First-principles data

Task: estimate the r2SCAN+rVV10 result for Cl₁₈Cs₂EuTa₆ (space group R-3).
Answer: μ0M 0.12 T

Q: What does DFT-r2SCAN give for CuPtTaO6 (space group P42nm)?
A: The cohesive energy with SOC is 5.28 eV per atom.

Q: What does DFT-r2SCAN give for Cu₄La₁₁Zn₉ (space group Cmmm)?
A: The number of electrons in occupied 3d states per Zn atom is 9.9 and the centroid of the occupied Zn 3d PDOS (EF = 0) is -7.11 eV.

Q: What does DFT-PBEsol give for HgPbSeTe (space group P4mm) (remark: doubtful)?
A: The density of states N(E) averaged over approximately EF ± 0.2 eV is 0.404 states/eV per atom.

Task: estimate the DFT-HSE06 result for Tl2CoF6 (space group C2/m).
Answer: calculated bandgap energy 0.28 eV

Task: estimate the r2SCAN with HSE06 band edges result for CoSi on diamond(111) (remark: this method failed its lab check).
Answer: barrier height ΦBn 4.79 eV and barrier height ΦBp 0.51 eV

Q: What does DFT-r2SCAN give for MgCrVS4 (space group Imma)?
A: The G is 25.4 GPa, the E-modulus is 69.5 GPa, the ν is 0.37, the ρ is 3.18 g/cm^3, the inverse volume compressibility is 85.5 GPa and the universal elastic anisotropy index is 0.88.

Task: estimate the DFT-r2SCAN result for Ba2Cu3O5 (space group Cmmm) (at 600 K).
Answer: median phonon group velocity (heat-carrying modes, κ_max direction) 2.3 km/s and median phonon scattering time for heat-carrying modes in the direction of best heat conduction 2.5 ps

Task: estimate the r2SCAN+U result for CaMn2HfO6 (space group R3).
Answer: ab-plane hole mass 0.96 m_e and effective mass of holes in the c direction 1.0 m_e

Task: estimate the WC result for a (11-20) slab of CoFe₃Ni (approx. thickness 7 Å, Ru instead of the outermost Fe).
Answer: calculated bandgap energy 0.00 eV

Q: What does DFT-r2SCAN give for F₆K₃NaRb₂ (space group C2/m)?
A: The closest Na–F contact distance is 2.42 angstrom, the closest K–F contact distance is 2.59 angstrom and the closest Rb–F contact distance is 2.74 angstrom.

Task: estimate the DFT-r2SCAN result for GaHfRh₂ (space group I4/mmm).
Answer: reflectance (λ = 450 nm) 47 %, reflectance (λ = 550 nm) 45 %, reflectance (λ = 633 nm) 49 % and reflectance (λ = 650 nm) 51 %

Task: estimate the r2SCAN-L result for Ba₂IrO₄ (space group P4/mmm) (remark: not the ground state).
Answer: largest on-site spin moment 1.597 Bohr magnetons
In experiments on Ba2IrO4 (I4/mmm), the ordered moment is 0.34 μB (for Ir, muon spin rotation).

Q: What does r2SCAN+U give for BaCs₃F₉Ni₂ (space group P-3m1)?
A: The enthalpy of formation is -2.94 eV per atom.

Task: estimate the DFT-r2SCAN result for RuV₃ (space group Fm-3m).
Answer: Fermi-level density of states 0.51 per eV per atom

Task: estimate the phonons at Γ and the response to a field (r2SCAN+rVV10) result for STe₅ (space group C2) (temperature: 300, bands: hse06, carriers: holes, doping: 19).
Answer: static permittivity entered in the AMSET transport calculation 30.1 and effective polar-mode energy Epo 14 meV

Task: estimate the DFT-r2SCAN result for La₆MoO₁₂ (space group R-3).
Answer: static εr 31.6

Task: estimate the DFT-r2SCAN result for FeNi₂V (space group P4/mmm).
Answer: μ0M 0.22 T and Fermi-level spin polarization -92 %

Q: What does DFT-r2SCAN give for rock-salt CdO?
A: The absolute Raman efficiency of the dominant peak is 0 ×10⁻⁹ per cm per sr and the Raman scattering efficiency dS/dΩ summed over all modes is 0 ×10⁻⁹ per cm per sr.

Q: What does DFT-r2SCAN give for AlCu₂La₂ (space group P4/mbm)?
A: The enthalpy of formation is -0.26 eV per atom.

Q: What does r2SCAN on a learned potential's paths give for B vacancy diffusion in BMo (space group I4₁/amd) (path: the easiest)?
A: The Em is 1.02 eV.

Task: estimate the r2SCAN+U+rVV10 result for Rb4NaMn3Br12 (space group Im-3m).
Answer: local magnetic moment on Mn 4.36 Bohr magnetons

Q: What does r2SCAN+U give for La₂Mn₂O₇ (space group Fd-3m)?
A: The G is 92 GPa and the E-modulus is 236 GPa.

Q: What does DFT-r2SCAN give for ordered Hf₀.₇₅Zr₀.₂₅O₂ (space group P1) (remark: signs depend on the cell's orientation)?
A: The nonlinear optical coefficient d22 is -7.52 pm/V, the nonlinear optical coefficient d23 is 4.65 pm/V, the nonlinear optical coefficient d16 is 2.74 pm/V, the nonlinear optical coefficient d31 is -0.29 pm/V, the nonlinear optical coefficient d11 is 0.22 pm/V and the nonlinear optical coefficient d14 is 0.17 pm/V.

Task: estimate the r2SCAN, harmonic result for AuHf₂ (space group I4/mmm).
Answer: phonon cutoff frequency from r2SCAN 169 cm⁻¹, lowest wavenumber of the cell-doubling phonons calculated with r2SCAN (negative if imaginary) 31 cm⁻¹, r2SCAN ratio of the top to the bottom of the first phonon gap (1 if gapless) 1, single-axis r.m.s. atomic displacement √⟨u²⟩ of Au at T = 0 K (r2SCAN meta-GGA) 0.03888 angstrom, mean vibration frequency of gold atoms with the r²SCAN meta-GGA 63 cm⁻¹ and ⟨F⟩_Au (r²SCAN) 53 N/m

Q: What does DFT-r2SCAN give for Sc2TaPd9 (space group P4/mmm) (remark: metallic, and in good metals electrons carry most of the heat)?
A: The Pugh's ductility index (B/G) is 2.07, the longitudinal sound velocity vL is 5.17 km/s, the sound velocity vT (shear mode) is 2.81 km/s, the Debye-averaged speed of sound is 3.13 km/s, the T_Debye is 374 K and the amorphous limit of the lattice thermal conductivity is 0.97 W/(m·K).

Q: What does DFT-HSE06 give for chalcopyrite As₂MgSi (space group I-42d)?
A: The calculated bandgap energy is 1.78 eV.
Experimentally, As2MgSi (I-42d) has a band gap of 1.83 eV.

Task: estimate the DFT-r2SCAN result for amorphous Al52Si30Y18 oxynitride with 13% N (remark: a learned potential made the glass).
Answer: low-frequency dielectric constant 9.77

Q: What does DFT-r2SCAN give for PSr (space group C2/m)?
A: The ρ is 3.138 g/cm^3, the average nearest-neighbor distance ⟨dNN⟩ is 2.739 angstrom, the a-axis length is 15.34 angstrom, the b-axis lattice constant is 4.488 angstrom, the c-axis length is 7.456 angstrom and the β (conventional cell) is 102.1 deg.

Q: What does r2SCAN+rVV10 with HSE06 band edges give for a substitutional N impurity at the Se site (N_Se) in ordered ZnTe₀.₅Se₀.₅ (space group P3m1) (growth conditions giving the lowest defect formation energy)?
A: The energy of formation for net charge 0 with the electron chemical potential at the VBM is 2.33 eV and the energy of formation for net charge -1 with the electron chemical potential at the VBM is 2.41 eV.

Q: What does r2SCAN-L give for Au₂U (space group Cmmm) (+2% biaxial strain parallel to (001))?
A: The net magnetic moment μ is 0.00 μB/atom.

Task: estimate the DFT-r2SCAN result for BiK₂NaO₄ (space group I-4).
Answer: energy offset between the first and second valence bands 0.03 eV